According to r2SCAN, Fe₃RhPt₂ [P4/mmm] has a magnitude of the Fe spin magnetic moment with spin-orbit coupling of 3.31 μB.
At the r2SCAN level, MgRuSn4 [I4/mcm] shows a V/N of 22 Å³/atom. As measured, MgRuSn4 (I4/mcm) has a volume of 21.21 Å³/atom (diffraction).
According to r2SCAN with HSE06 band edges, Be at the B position in K₂Zr(BO₃)₂ [R3̄m] (remark: further charges may be stable) has a zero-phonon transition energy for electron capture by the q = 0 defect of 4.24 eV, a relaxation energy E_rel (electron capture, initial charge 0) of 1.35 eV, a mean phonon energy of the q → q − 1 electron-capture transition with q = 0 of 73 meV, a lower bound on the Huang–Rhys factor S for electron capture in charge state 0 of 18.6, a configuration-coordinate crossing-point barrier for electron capture by the 0 charge state of 1.53 eV and a luminescence band maximum for radiative capture of an electron by the defect with charge 0 of 2.88 eV.
At the r2SCAN level, Rh₁₄IrPt [Amm2] shows a formation energy from the elements of 0.0 eV per atom.
At the r2SCAN level, Na₆GaP₃ [P1̄] shows a V/N of 23 Å³/atom.
At the r2SCAN level, Cu2AgZn3 [P4/mmm] shows a C11 of 143 GPa, a C12 of 112 GPa, a C13 of 120 GPa, a C33 of 128 GPa, a C44 of 81.4 GPa and a C66 of 77.3 GPa.
At the r2SCAN+U level, SrPuO₄ [C2/m] shows a ⟨q_Bader⟩(Sr) of 1.64 e, a ⟨q_Bader⟩(Pu) of 2.70 e and a ⟨q_Bader⟩(O) of -1.09 e.
At the r2SCAN with HSE06 band edges level, Fe at the Sn position in In₂SnO₅ [Cmcm] (growth conditions most conducive to defect formation) (remark: further charges may be stable) shows a ΔEf(q = 0) with the Fermi energy at the VBM of 1.06 eV and a ΔEf(q = -1) with the Fermi energy at the VBM of 3.22 eV.
According to r2SCAN+rVV10, La₃SbAsO [P2₁/m] has a net spin magnetic moment including spin–orbit interaction of 0.14 μB per formula unit.
According to r2SCAN, Hf₂Nb₃P₂ [C2/m] has a V/N of 17 Å³/atom.
At the r2SCAN+rVV10 level, AuTaWTe₅ [C2/m] shows a formation energy from the elements of -0.1 eV per atom.
According to HSE06, KInS₂ [Pna2₁] (+1% (100) biaxial strain) has a computed band gap of 3.1 eV.
At the r2SCAN level, ScCo2Ga [P4/mmm] shows a reflectivity for light of wavelength 450 nm of 49 %, a reflectivity for light of wavelength 550 nm of 57 %, a reflectivity for light of wavelength 633 nm of 56 % and a reflectivity for light of wavelength 650 nm of 56 %.
At the HSE06 level, YHO [R3̄m] shows a computed Eg^dir of 4.94 eV and a computed band gap with SOC of 4.07 eV. Measurements on YHO (fcc) find an optical gap of 3.6 eV (film, direct allowed transitions, approximate value).
At the HSE06 level, MgYCo4 [F-43m] (remark: doubtful) shows a min. optical phonon freq. at Γ (imag. as negative) of 131.5 cm⁻¹.
At the r2SCAN level, F at the O position (site 2 of 3) in AgInSe₂O₈ [C2/m] (1 out of 32) shows a ΔE_sub of -0.5 eV.
According to r2SCAN, FeBeSi₂ [Fm3̄m] has a computed band gap of 0.0 eV.
According to PBEsol, BaCu₂Al₃ [P6/mmm] has a formation energy from the elements of -0.2 eV per atom.
At the r2SCAN level, Ba₂Sr₂PdAu₂ [C2/m] shows a C44 of 13.4 GPa, a C55 of 7.2 GPa, a C66 of 9.2 GPa, a C15 of -4.0 GPa, a C25 of 1.9 GPa and a C35 of 3.8 GPa.
At the r2SCAN+U level, Ba₂ZnFeO₆ [Fm3̄m] shows a compression modulus of 125 GPa.
According to r2SCAN+rVV10, HfS3 on SnS has an interlayer binding energy of 16.90 meV Å⁻², a van der Waals gap of 3.418 angstrom and an interface dipole (ID) of 0.047 eV.
At the r2SCAN+U+rVV10 level, In₂GaCrCl₆ [R3̄] shows a V/N of 26 Å³/atom.
According to r2SCAN, CdTi(PO₄)₂ [C2/m] has a per-atom electron population of the occupied O(2p) states of 5.0 and a DOS-weighted average of E − E_VBM over occupied O 2p states of -3.13 eV.
At the Boltzmann equation in the hybrid HSE06 level, MgB2O4 [C2/c] shows a wave-like tunneling fraction of κL at 300 K from the Boltzmann transport equation with HSE06 of 3.00 %, a maximum-to-minimum directional phonon thermal conductivity ratio at 300 K from HSE06 of 2.5, a κL along the lowest-κL direction (HSE06, 300 K) of 11.32 W m-1 K-1, a mean phonon Γ/ω (HSE06, 300 K) of 0.9 % and a direction-averaged lattice thermal conductivity κ_lat at 300 K from the HSE06 phonon BTE of 19.03 W m-1 K-1.
According to r2SCAN, HfFe₄Co [F4̄3m] has a density of 9.696 g/cm³, a mean nearest-neighbor separation of 2.538 angstrom, an a of 6.809 angstrom and an average of the 16 shortest interatomic distances from the Co site of 2.853 angstrom.
At the MS-PBEl level, CrRh6Au [P4/mmm] (remark: doubtful) shows a V/N of 14 Å³/atom.
According to r2SCAN, Cs2LiGaF6 [P-3m1] has a square root of the per-axis mean-square displacement (MSD) of Cs at 0 K of 0.049 angstrom, a square root of the per-axis mean-square displacement (MSD) of Li at 0 K of 0.093 angstrom, a square root of the per-axis mean-square displacement (MSD) of Ga at 0 K of 0.043 angstrom and a square root of the per-axis mean-square displacement (MSD) of F at 0 K of 0.068 angstrom.
At the r2SCAN level, BaSrP₂O₇ [Pnma] shows a C44 of 29.5 GPa, a C55 of 29.2 GPa and a C66 of 27.0 GPa.
At the HSE06 level, Ni at the In position in amorphous InGaZnO₄ (averaged over sites) (remark: this method failed its lab check; a learned potential made the glass) shows an E(0/−) - E_VBM of 1.36 eV and an E_CBM - E(0/−) of 1.33 eV.
At the HSE06+D3(BJ) level, TiW₃S₇Te [P3m1] shows a formation energy from the elements of -1.0 eV per atom.
At the r2SCAN level, Zr₄PdSi [P4/mcc] shows a V/N of 20 Å³/atom.
At the r2SCAN level, Sc₄PS₄ [I4/m] shows a ρλ along the worst axis of 29.2 ×10⁻¹⁶ Ω m².